{"compound": "PrHF2", "space_group": "I4/mmm", "method": "r2SCAN", "density [g/cm³]": 6.40}
{"compound": "BiTeI", "space_group": "P3m1", "measured": "BiTeI (P-3m1): band gap 0.38 eV", "method": "rev-vdW-DF2", "theoretical least direct gap [eV]": 1.14}
{"compound": "calcium gadolinium nitride (CaGd2N2)", "space_group": "P4/nmm", "method": "r2SCAN", "volume [Å³/atom]": 19}
{"compound": "TaVGe", "space_group": "P3m1", "method": "PBEsol", "formation energy [eV/atom]": 0.1}
{"compound": "sphalerite-type CdTe", "system": "+1.5% biaxial strain in the (001) plane, other dimensions held", "method": "PET-OMat-S (machine-learned potential)", "energy relative to the unstrained cell [meV/atom]": 3.650, "mean in-plane stress, positive in tension [GPa]": 1.039}
{"compound": "rhodium oxide (Rh2O3)", "space_group": "Cmc2_1", "system": "no spin", "method": "r2SCAN", "volume [Å³/atom]": 12}
{"compound": "NiTi(BO3)2", "space_group": "R-3", "method": "PBE", "magnetic moment [μB/atom]": 0.0}
{"compound": "mercury manganese bromide (HgMnBr4)", "space_group": "R-3m", "method": "r²SCAN+U+rVV10, averaged at 300 K", "mean hole mass [mₑ]": 2.34}
{"compound": "HgIn", "space_group": "R-3m", "measured": "superconducting temperature 3.81 K (by an induced-current method)", "method": "anisotropic Eliashberg theory in r²SCAN", "superconducting temperature by anisotropic Eliashberg theory in r2SCAN [K]": 4.3}
{"compound": "NiAs-type CrS", "space_group": "P6_3/mmc", "measured": "density 4.85 g/cm³ (hexagonal); CrS (phase not stated): cohesive energy 824 kJ/mol (heats of formation)", "method": "r²SCAN+rVV10", "density [g/cm³]": 4.43, "energy above competing phases [meV/atom]": 25, "cohesive energy [eV/atom]": 4.29, "states at Fermi level [per eV per atom]": 0.42}
{"compound": "Cs2SnGeCl6", "space_group": "R3m", "method": "r²SCAN+rVV10", "volume [Å³/atom]": 32}
{"compound": "Y2ThO4F2", "space_group": "P-3m1", "method": "r2SCAN", "theoretical band gap [eV]": 5.2}